compound & space group & system & method & remark & volume [A^3/atom] & observed \\
\hline
SrZnF$_{4}$ & Cmcm, no. 63 & - & PET-MAD-S 1.6 (machine-learned potential) & - & 14.0 & SrZnF4 (I41/a): volume = 14.42 Å³/atom (diffraction) \\
scheelite-type YVO4 & I41/a & -1% biaxial strain in the (100) plane & rev-vdW-DF2 & - & 11.8 & unstrained YVO4 (I41/amd): volume = 13.28 Å³/atom (diffraction) \\
chalcopyrite AgGaSe$_{2}$ & - & under an applied pressure of 3 GPa & LAK & - & 25.1 & AgGaSe2 (I-42d) at ambient pressure: volume = 24.42 Å³/atom (diffraction) \\
MgHfSe$_{3}$ & Cmc2$_{1}$, no. 36 & - & r²SCAN+rVV10 & - & 24.4 & - \\
ordered PtSi$_{0.75}$Ge$_{0.25}$ & Pm, no. 6 & - & r2SCAN & - & 15.4 & - \\
Pd2In & C2/m & - & PET-OMat-S (machine-learned potential) & - & 17.0 & - \\
NiTe & R3m, no. 160 & - & r²SCAN+rVV10 & - & 18.8 & NiTe (P63/mmc): volume = 18.15 Å³/atom (diffraction) \\
CoRu2Al3 & P4/mmm & - & r2SCAN & - & 12.7 & - \\
Ca2Ta2O7 & Fd-3m & - & r2SCAN & - & 12.9 & volume = 12.67 Å³/atom (diffraction) \\
MgZn$_{2}$Se$_{3}$ & I-4m2, no. 119 & -1% equibiaxial strain in (001) & WC & - & 23.4 & - \\
AlB$_{2}$PAs$_{2}$ & Imm2, no. 44 & uniaxial strain ε = +1% along [010] & r2SCAN & - & 15.9 & - \\
V$_{7}$Cr & I4/mmm, no. 139 & +1.5% equibiaxial strain in (001) & r²SCAN-L & - & 13.3 & - \\
Pb$_{4}$Sn$_{2}$Se$_{5}$Te & P3m1, no. 156 & - & PBEsol & - & 28.5 & - \\
Sc2MnCo3 & R-3m & - & revTPSS & - & 13.3 & - \\
Cr2GaC & R3m & - & OFR2 & - & 10.8 & - \\
NaBa$_{2}$NpO$_{6}$ & C2/m, no. 12 & - & r2SCAN & - & 15.9 & - \\
SbCl3 & Pnma & - & r²SCAN+rVV10 & - & 28.2 & - \\
Sb$_{3}$AsS$_{3}$ & R-3m, no. 166 & +1.5% equibiaxial strain in (0001) & r²SCAN+D3(BJ) & - & 25.2 & - \\
Sc$_{4}$Zr$_{2}$ZnGaC$_{2}$ & I4/mmm, no. 139 & - & PBEsol & - & 17.5 & - \\
Ag$_{2}$CuRu$_{2}$ & I4/mmm, no. 139 & - & HISS & - & 14.7 & - \\
Cu$_{2}$Ga$_{2}$Te$_{3}$S & C2, no. 5 & - & r²SCAN+rVV10+SOC & - & 24.6 & - \\
TlAgHfSe3 & P21/m & - & r²SCAN+rVV10 & - & 25.0 & - \\
Mg4Ni5Sb4 & R3m & - & r²SCAN+rVV10 & - & 16.9 & - \\
TaMoCo$_{3}$Cu & R3m, no. 160 & - & LDA & doubtful & 11.8 & - \\
C$_{6}$H$_{20}$N$_{6}$O$_{8}$Pt & P-1, no. 2 & - & r²SCAN+rVV10 & - & 9.0 & volume = 9.38 Å³/atom (100 K, diffraction) \\
AgAlSnTe$_{4}$ & I-4, no. 82 & - & BEEF-vdW & - & 35.5 & - \\
RhTeBr & P3m1, no. 156 & - & r²SCAN+rVV10 & - & 25.1 & - \\
RbKSe$_{5}$ & Cm, no. 8 & - & MACE-MPA-0 (machine-learned potential) & - & 33.6 & - \\
Fe$_{4}$Ni$_{15}$Ir & P4/mmm, no. 123 & - & r2SCAN & - & 11.0 & - \\
Ta$_{5}$WCo$_{4}$ & P4/mmm, no. 123 & - & r2SCAN & doubtful: a missing or small moment may come from starting with too little spin, or none & 14.6 & - \\
NaCl-type SnSe & - & uniaxial strain ε = +1.2% along [110] & r2SCAN & - & 27.3 & unstrained SnSe (Fm-3m): volume = 27.27 Å³/atom (diffraction) \\
NaAgCl$_{2}$ & R-3m, no. 166 & - & r2SCAN & - & 21.7 & - \\